Computed values

Lu2CuRuO6 [P21/m]; r²SCAN; theoretical density: 9.19 g/cm³; E<sub>compound</sub> − E<sub>competing</sub> phases: 64 meV per atom; atomization energy per atom: 5.98 eV atom⁻¹
trigonal ordered Sc<sub>0.5</sub>Al<sub>0.5</sub>N [P3m1, no. 156], (0001)-plane biaxial strain: +2.4%, cell clamped out of plane; GGA-PBEsol (remark: without LO-TO splitting); ω<sub>max</sub>(Γ): 626 1/cm
Ho2AlSn2 [P4/mbm]; r²SCAN; formation energy per atom: -0.6 eV atom⁻¹
CdI2-type HfS<sub>2</sub>, freestanding sheet, layer count 4; MACE-MPA-0+D3(BJ) (machine-learned potential); energy of cleavage: 0.4 J/m²
orthorhombic CoICl [Pna2<sub>1</sub>, no. 33]; r²SCAN+U; maximum atomic magnetic moment μ<sub>max</sub>: 2.55 μ_B; saturation magnetic polarisation J<sub>s</sub>: 0.00 T; FM stabilisation energy against the most favourable competing order: -26 meV per magnetic atom
trigonal MoTaCO [P3m1, no. 156]; GGA-PBEsol; electrical resistivity at 300 K: 65 μΩ-cm
rhombohedral BiCsF<sub>4</sub> [R-3m, no. 166], at 6 GPa; mBJ; calculated min. direct gap: 5.893 eV
MoZrN2 [P-6m2]; GGA-PBEsol; minimum optical phonon frequency ω<sub>min</sub> at the Γ point (imaginary modes negative): 135.7 1/cm
cubic Tc<sub>2</sub>ScPa [Fm-3m, no. 225]; r²SCAN; theoretical density: 10.67 g/cm³; atomization energy per atom: 6.09 eV atom⁻¹; density of states at the Fermi level: 0.65 per eV per atom
Au2AgSn [P-6m2]; r²SCAN+rVV10+SOC; formation energy per atom: 0.0 eV atom⁻¹
orthorhombic In<sub>3</sub>LuSr<sub>2</sub>O<sub>8</sub> [Pmn2<sub>1</sub>, no. 31]; an optimally tuned hybrid (PBE-based); short-range HFX fraction α<sub>SR</sub> (tuned): 24.6 %; spread of the Wannier function used for tuning: 1.17 Å²
ScVO4 [P2/c]; r²SCAN+rVV10; ε(0): 36
PtSnS3 [Pnma]; HSE06+D3; calculated VBM–CBM gap: 0.1 eV
B32 TlNa; r²SCAN; theoretical density: 7.19 g/cm³; E<sub>compound</sub> − E<sub>competing</sub> phases: -16 meV per atom; atomization energy per atom: 1.75 eV atom⁻¹; density of states at the Fermi level: 0.26 per eV per atom
Ge4SSeTe2 [C2/m]; LAK; calculated VBM–CBM gap: 0.0 eV
SbTe2 [P-3m1]; r²SCAN; e-ph-limited resistivity at 300 K, minimised over current direction: 54.61 μΩ-cm
monoclinic IrRuSb<sub>2</sub> [P2<sub>1</sub>/m, no. 11]; r²SCAN; theoretical density: 11.91 g/cm³; E<sub>compound</sub> − E<sub>competing</sub> phases: 96 meV per atom; atomization energy per atom: 4.86 eV atom⁻¹; density of states at the Fermi level: 0.20 per eV per atom
tetragonal IrCa<sub>2</sub> [I4/mcm, no. 140]; GGA-PBE; atomic volume: 25 A^3/atom
Pt3Au [R-3m]; the learned potential PET-MAD, at its own relaxed structure and not DFT's; relaxed volume (MLIP only): 15.91 A^3/atom; E<sub>form</sub> (relaxed and evaluated with an ML potential): 0.018 eV atom⁻¹; energy above the convex hull after relaxation with a machine-learned potential alone: 18 meV per atom
monoclinic Bi<sub>25</sub>O<sub>24</sub>Cl<sub>27</sub> [Cm, no. 8]; r²SCAN+rVV10; calculated VBM–CBM gap: 3.0 eV
tetragonal Ge<sub>3</sub>C [P-4m2, no. 115]; GFN1-xTB (tight binding) (remark: without LO-TO splitting); ω<sub>max</sub>(Γ): 441 1/cm
rhombohedral ordered In<sub>0.5</sub>Ga<sub>0.5</sub>N [R3m, no. 160], under uniaxial strain of -0.5% in the [0001] direction; r²SCAN; calculated VBM–CBM gap: 0.6 eV; vs measured: In0.5Ga0.5N (alloy, wurtzite, P63mc): band gap = 1.75 eV (film, 295 K, optical absorption)
tetragonal Ga<sub>2</sub>ZnPt<sub>2</sub>Si [P-4m2, no. 115], wavelength: 532, thickness: 10; GGA-PBEsol; minimum plasma energy over polarizations: 6.36 eV; optical reflectivity at a wavelength of 532 nm: 59 %; localised surface plasmon Q factor (−ε<sub>1</sub>/ε<sub>2</sub>) for 532 nm light: 0.89; CIE 1976 lightness (L*): 84; red–green coordinate a*: 3; CIE b*: 25
cubic ReO<sub>3</sub>, at 20 GPa; MACE-MPA-0 (machine-learned potential) (remark: without LO-TO splitting); ω<sub>max</sub>(Γ): 860 1/cm